Q: What does r2SCAN + spin-orbit coupling give for Ag2NiCr3Se8 (R-3m)?
A: The m_L(Ag) with spins along the c direction is 0.005 μ_B and the silver orbital moment m_orb for S ∥ a is 0.005 μ_B.

Task: estimate the DFT-r2SCAN result for Li₂YZrF₈ (I4̄).
Answer: m_e* (∥ ab) 20 mₑ and electron effective mass along c 42 mₑ

Q: What does DFT-r2SCAN give for ordered In₀.₅Al₀.₅P (P4̄m2)?
A: The volume per atom is 23.0 A^3/atom.

Task: estimate the DFT-r2SCAN result for Ca₃AlO (Pm3̄m).
Answer: electric field gradient V_zz at Ca -3.14 ×10²¹ V/m², calcium electric field gradient (EFG) asymmetry parameter 0.00, absolute value of eQV_zz/h at the calcium nucleus 3.10 MHz, frequency of the uppermost Ca NQR line 0.664 MHz, electric field gradient V_zz at Al 0.00 ×10²¹ V/m² and electric field gradient V_zz at O 0.00 ×10²¹ V/m²

Q: What does r2SCAN+rVV10 and r2SCAN give for CsSbS₂ (P2₁/c)?
A: The electron Fröhlich coupling constant is 3.51, the electron polaron stabilization energy is 71 meV and the average energy of the polar longitudinal-optic modes is 20 meV.

Task: estimate the DFT-r2SCAN result for CaSc₃Se₄ (P4/mmm).
Answer: daylight transmittance of a 10 nm film 88 %, hyperbolic window width 0.15 eV and average imaginary part of the interband relative permittivity (800–2500 nm) 13

Q: What does DFT-r2SCAN give for ScCu₅Al₇ (Imm2)?
A: The colour parameter L* is 83, the redness (a*) is 1, the b* (CIELAB color) is 0.00 and the C* is 1.

Q: What does DFT-r2SCAN give for Li₂US₃ (C2/m)?
A: The volume per atom is 20.1 A^3/atom.

Q: What does r2SCAN with HSE06 band edges give for Re2P on ZnO(0001) (remark: this method failed its lab check)?
A: The barrier height Φ_Bn is 0.01 eV and the barrier height Φ_Bp is 2.49 eV.

Task: estimate the DFT-r2SCAN result for Ag₃SF (R3) (remark: signs depend on the cell's orientation).
Answer: d22 (SHG) -20.1 pm/V, d11 (SHG) 19.7 pm/V, d31 (SHG) -11.4 pm/V and d33 (SHG) 4.10 pm/V

Task: estimate the DFT-r2SCAN result for the (101̄1) surface of BaAg₆F₁₂ (R3̄m) (Ag (out of AgF₂) termination above 2 F (out of AgF₂) and 2 F, from the bulk band edges).
Answer: surface ionization energy 7.05 eV

Q: What does r2SCAN with HSE06 band edges give for the N_O defect in RbSmO₂ (R3̄m) (in the growth that favours it most)?
A: The formation energy (E_F = E_g/2) is 2.21 eV.

Q: What does r2SCAN+rVV10 with HSE06 band edges give for the cubic CaO(100)/monoclinic BiO₂(111̄) interface?
A: The VBO (CaO − BiO₂) is 1.12 eV and the CBO (CaO − BiO₂) is 4.12 eV.

Task: estimate the DFT-PBEsol result for YLuCu2Si2 (P-6m2).
Answer: volume per atom 17.5 A^3/atom

Q: What does r2SCAN+U give for BaCrP₂O₇ (P1̄)?
A: The volume per atom is 13.2 A^3/atom.
As measured, BaCrP2O7 (P-1) has a volume of 13.11 Å³/atom (diffraction).

Q: What does DFT-r2SCAN give for CeAu2In (Fm-3m)?
A: The bare Drude plasma energy is 4.56 eV, the minimum principal-axis bare plasma energy ħω_p,min is 4.50 eV, the energy of the lowest-lying plasmon is 12.25 eV, the plasmonic FOM (−Re ε/Im ε) at 633 nm is 0.76, the fraction of incident sunlight absorbed by an opaque specimen is 34 % and the daylight transmittance of a 10 nm film is 36 %.

Task: estimate the DFT-r2SCAN result for YPdZn₄ (Cmcm).
Answer: colour parameter L* 87, redness (a*) -1, b* (CIELAB color) 10 and C* 10

Task: estimate the DFT-r2SCAN result for PtCu₂Au (Fm3̄m).
Answer: minimum copper–gold bond distance d_min 2.62 angstrom and minimum platinum–copper bond distance d_min 2.62 angstrom

Q: What does DFT-r2SCAN give for ordered RhSb₀.₅As₀.₅ (P2₁/m)?
A: The Rh 4d PDOS at E_F (states/eV/Rh atom) is 0.58, the Sb 5s PDOS at E_F (states/eV/Sb atom) is 0.074, the Sb 5p PDOS at E_F (states/eV/Sb atom) is 0.22, the As 4s PDOS at E_F (states/eV/As atom) is 0.082 and the As 4p PDOS at E_F (states/eV/As atom) is 0.25.

Task: estimate the DFT-r2SCAN result for Mn₂PaO₆ (I4/mmm).
Answer: antiferromagnetic ordering temperature 500 K, mean-field transition temperature T_MF 768 K, θ_CW 220 K, energy span of the magnon dispersion 175 meV, max. magnon speed 30 km s⁻¹ and min. magnon speed 5.6 km s⁻¹

Q: What does r2SCAN+U give for Mn₆(PO₄)₄·H₂O (Cc)?
A: The energy above the convex hull is 0.0 meV/atom and the mass per unit volume is 3.63 g cm⁻³.

Q: What does DFT-r2SCAN give for La₂PdGa (Amm2)?
A: The polycrystalline shear wave velocity is 1.226 km s⁻¹ and the Debye temperature (elastic) is 138.4 K.

Q: What does r2SCAN+rVV10 give for a cubic ScS(100)/cubic InTe(111) junction?
A: The interface separation energy is 1.02 J/m2, the minimum interfacial distance is 2.88 angstrom and the junction contact potential is -2.25 eV.

Task: estimate the r2SCAN shifted to the HSE06 gap result for MoCr₂Si₆ (C222).
Answer: theoretical absorption edge offset above E_g 0.43 eV, absorption threshold for vertical transitions at α = 10 μm⁻¹ 1.77 eV, α at 589 nm (direct transitions only) 24 per μm and η_max of an ideal 0.5 μm thick solar cell (direct transitions only) 21.3 %

Task: estimate the r2SCAN+rVV10 result for Na2PaTe3 (C2/m).
Answer: CBM effective mass 10.00 mₑ

Q: What does r2SCAN+D3(BJ)-ATM give for chalcopyrite CuAlSe₂ (I4̄2d)?
A: The volume per atom is 21.4 A^3/atom.
In the lab, it shows a volume of 21.54 Å³/atom (diffraction).

Q: What does DFT-r2SCAN give for HfSiO₄ covered by crystalline TiWC₂, with 7 O/nm² at the interface (remark: a learned potential made the glass; this method failed its lab check)?
A: The WF_eff is 4.473 eV.

Q: What does DFT-r2SCAN give for C40 NbSi₂?
A: The root-mean-square Fermi velocity is 0.45 ×10⁶ m/s, the logarithmic moment ω_ln of the Eliashberg function is 29 meV, the α²F(ω)/ω-weighted RMS phonon energy is 32 meV, the λ⟨ω²⟩ is 370 meV², the phonon energy at 50% of the integrated e-ph coupling strength λ is 28 meV and the maximum phonon energy is 51 meV.

Task: estimate the DFT-r2SCAN result for Zr4GeSi (P4/mcc).
Answer: volume per atom 19.7 A^3/atom

Q: What does r2SCAN+U give for the (11-1) surface of Ag2NiMnO4 (P2/m)?
A: The WF is 5.52 eV.

Q: What does DFT-r2SCAN give for Ba₆Tc₂ON₆ (R3̄)?
A: The magnetization M is 0.13 μB per atom.

Task: estimate the DFT-r2SCAN result for Y₂RuIrZn (Imm2).
Answer: volume per atom 19.9 A^3/atom